Task: estimate the r2SCAN result for Ba₄LiNb₃O₁₂ (space group R3m).
Answer: formation energy -3.11 eV per atom

Task: estimate the r²SCAN+rVV10 result for Ca₂Ge (space group P6₃/mmc).
Answer: formation energy -0.68 eV per atom

Q: What does r2SCAN give for AlTi₂ (space group P6̄m2)?
A: The formation energy is -0.30 eV per atom.

Task: estimate the PBE result for CNbSiW (space group Pmm2) (remark: doubtful: it includes the strain energy of another functional's geometry).
Answer: formation energy -0.08 eV per atom

Task: estimate the HSE06 result for CaSnSe2 (space group R-3m).
Answer: formation energy -1.26 eV per atom

Q: What does LDA give for NbP₂ (space group C2/m) (remark: doubtful: it includes the strain energy of another functional's geometry)?
A: The formation energy is -0.81 eV per atom.

Q: What does r2SCAN give for HLi₂PdRh (space group P4/nmm)?
A: The formation energy is -0.24 eV per atom.

Q: What does r2SCAN give for LiPt3Cd2H (space group P4/mmm)?
A: The formation energy is -0.41 eV per atom.

Q: What does LDA give for CoGeSi (space group F4̄3m)?
A: The formation energy is -0.38 eV per atom.

Q: What does PBE give for Sr2CaRuO6 (space group Fm-3m)?
A: The formation energy is -2.13 eV per atom.

Task: estimate the r²SCAN+rVV10 result for ullmannite-type IrSbSe.
Answer: formation energy -0.55 eV per atom

Q: What does r2SCAN give for PbS (space group P2₁/m)?
A: The formation energy is -0.58 eV per atom.
When PbS (Fm-3m) is measured, the formation enthalpy is -100 kJ/mol (298 K).

Task: estimate the r²SCAN+D4 result for Bi₂O₂Se (space group Pnma).
Answer: formation energy -1.01 eV per atom
As measured, Bi2O2Se (I4/mmm) has a formation enthalpy of -437.7 kJ/mol (298 K, temperature dependence of measured decomposition pressure).

Task: estimate the PBE result for B₂LaRh₃ (space group P6/mmm).
Answer: formation energy -0.66 eV per atom

Task: estimate the r2SCAN result for LiCdBO3 (space group P-6).
Answer: formation energy -2.15 eV per atom

Task: estimate the r2SCAN result for B₄MoSc (space group Cmmm).
Answer: formation energy -0.65 eV per atom